Calculated properties

Zr2CN (P4/mmm)
functional: GGA-PBEsol
lowest zone-centre optic mode frequency (negative when imaginary): 215.2 cm^-1
isotropically averaged linear thermal expansion coefficient (TEC) at 300 K: 5.872 ppm/°C
linear thermal expansivity normal to the c-axis at 300 K: 5.845 ppm/°C
CTE ∥ c at 300 K: 5.926 ppm/°C
thermodynamic Grüneisen parameter γ_th at 300 K: 1.711
C_p at 300 K: 77.92 J/(mol K)

AlB2-type ScB2
functional: PET-OMAD-S (machine-learned potential)
lowest zone-centre optic mode frequency (negative when imaginary): 414.2 cm^-1
isotropically averaged linear thermal expansion coefficient (TEC) at 300 K: 5.624 ppm/°C
linear thermal expansivity normal to the c-axis at 300 K: 1.704 ppm/°C
CTE ∥ c at 300 K: 13.47 ppm/°C
thermodynamic Grüneisen parameter γ_th at 300 K: 1.070
C_p at 300 K: 49.47 J/(mol K)
observed: linear thermal expansion coefficient 7.1 10⁻⁶/K (293 to 873 K, average over directions), linear thermal expansion coefficient 7.6 10⁻⁶/K (AlB2 type, along c, 293 to 873 K, X-ray diffraction)

LiZnN (F-43m)
functional: LDA
lowest zone-centre optic mode frequency (negative when imaginary): 356.0 cm^-1
isotropically averaged linear thermal expansion coefficient (TEC) at 300 K: 12.27 ppm/°C
thermodynamic Grüneisen parameter γ_th at 300 K: 1.533
C_p at 300 K: 57.03 J/(mol K)
S at 298.15 K: 51.39 J/(mol K)

AlB2-type ZrB2, at 2.5 GPa
functional: PET-OMAD-S (machine-learned potential)
lowest zone-centre optic mode frequency (negative when imaginary): 448.2 cm^-1
isotropically averaged linear thermal expansion coefficient (TEC) at 300 K: 5.601 ppm/°C
linear thermal expansivity normal to the c-axis at 300 K: 3.706 ppm/°C
CTE ∥ c at 300 K: 9.389 ppm/°C
thermodynamic Grüneisen parameter γ_th at 300 K: 1.392
C_p at 300 K: 49.62 J/(mol K)
observed: ZrB2 (P6/mmm) at ambient pressure: linear thermal expansion coefficient 5.9 10⁻⁶/K (300 to 1300 K), linear thermal expansion coefficient 6.93 10⁻⁶/K (along c, 300 to 1073 K, push-rod dilatometry), heat capacity 12 cal/(mol K) (293 K); ZrB2 (hexagonal, P6/mmm) at ambient pressure: linear thermal expansion coefficient 6.8 10⁻⁶/K (in the basal plane, 298 to 1273 K)